First-principles data

1T-tantalum disulphide (P-3m1, no. 164) by HSE06+D3(BJ) → computed energy gap 0.00 eV
monoclinic AlAsGa2P2 (Cm, no. 8) by r2SCAN+rVV10 → computed energy gap 1.66 eV
tetragonal F5GeK2NaO (I4mm, no. 107), (110) plane strained biaxially by +1.5% by GW (G0W0@r2SCAN) → computed energy gap 7.22 eV
monoclinic K2NbO6Ta (Cm, no. 8) by SOGGA → computed energy gap 1.96 eV [measured: KTa0.5Nb0.5O3 (alloy): band gap 3.6 eV]
Zn2ScAlO5 (P63/mmc) by hybrid DFT (HSE06) → computed energy gap 4.60 eV
tetragonal Ni2PtW (I-4m2, no. 119) by r2SCAN+rVV10 → computed energy gap 0.00 eV
ScNi3 (Pm-3m) by DFT (r2SCAN) → computed energy gap 0.00 eV
monoclinic AcLa2Na3Se6 (C2/m, no. 12) by hybrid DFT (HSE06) → computed energy gap 2.89 eV
tetragonal B2Ti3 (P4/mbm, no. 127), at the lattice parameters of V3B2 by DFT (LDA) → computed energy gap 0.00 eV
BaCa3Zn3 (R-3m) by DFT (r2SCAN) → computed energy gap 0.00 eV
monoclinic GeSi5Ta2Ti (C2, no. 5) by DFT (r2SCAN) → computed energy gap 0.00 eV
NaCdI3 (C2/m), on the lattice of AgCdI3 by HSE06+D3(BJ) → computed energy gap 3.28 eV
trigonal As2Ge2Te5 (P-3m1, no. 164), uniaxially strained by -2.25% along [11-20], zero transverse strain by hybrid DFT (HSE06) (remark: doubtful) → computed energy gap 0.36 eV
monoclinic Bi2O6Te (P21/c, no. 14) by GW (G0W0@r2SCAN) → computed energy gap 5.54 eV
La3CuSnSe7 (P63), +2.4% biaxial strain in the (0001) plane, other dimensions held by hybrid DFT (HSE06) → computed energy gap 2.34 eV
γ-NOTa, (100) plane strained biaxially by -1.6% by hybrid DFT (HSE06) → computed energy gap 3.46 eV [measured: unstrained NOTa (C2/m): optical gap 2.15 eV (roughly, at an unstated temperature)]
trigonal NbSTe (P3m1, no. 156), at the lattice parameters of VSTe by DFT (PBEsol) → computed energy gap 0.00 eV
rhombohedral Al2B2GaP5 (R3m, no. 160), at the lattice parameters of GaAl2B2As5 by sX-LDA → computed energy gap 1.12 eV
orthorhombic NbNiTi2 (Cmmm, no. 65) by DFT (r2SCAN) → computed energy gap 0.00 eV
cubic O3TlU (Pm-3m, no. 221) by hybrid DFT (HSE06) → computed energy gap 3.58 eV
tetragonal CdF2Na2O (I4/mmm, no. 139) by DD-RSH-CAM with spin-orbit coupling → computed energy gap 4.08 eV
hexagonal CaGe2Ni3 (P63/mmc, no. 194) by hybrid DFT (HSE06) → computed energy gap 0.00 eV
orthorhombic C2GeSi5 (Pmm2, no. 25), uniaxial [100] strain of +3.6% by DFT (LDA) → computed energy gap 0.00 eV
monoclinic CaMnO8Se2 (C2/m, no. 12), at the lattice parameters of CaMnS2O8 by r2SCAN0 → computed energy gap 5.25 eV
triclinic CuLu3O6 (P-1, no. 2), uniaxially strained by +3% along [100], zero transverse strain by TASK → computed energy gap 0.80 eV
angelellite (Fe4O3(AsO4)2) (P-1) by hybrid DFT (HSE06) → computed energy gap 3.39 eV
orthorhombic AsCo3 (Cmcm, no. 63) by DFT (r2SCAN) → computed energy gap 0.00 eV
rhombohedral B6BiFeO18Sr6 (R-3, no. 148) by hybrid DFT (HSE06) → computed energy gap 3.27 eV
K2AgOI (P4/mmm), on the lattice of K2NaOI by TASK → computed energy gap 1.70 eV
monoclinic auric chloride (P21/c, no. 14) by hybrid DFT (HSE06) → computed energy gap 2.76 eV
monoclinic barium calcium carbonate (P21/m, no. 11) by hybrid DFT (HSE06) → computed energy gap 6.71 eV
orthorhombic CdTe3Zn2 (C2221, no. 20) by DFT (PBEsol) → computed energy gap 0.98 eV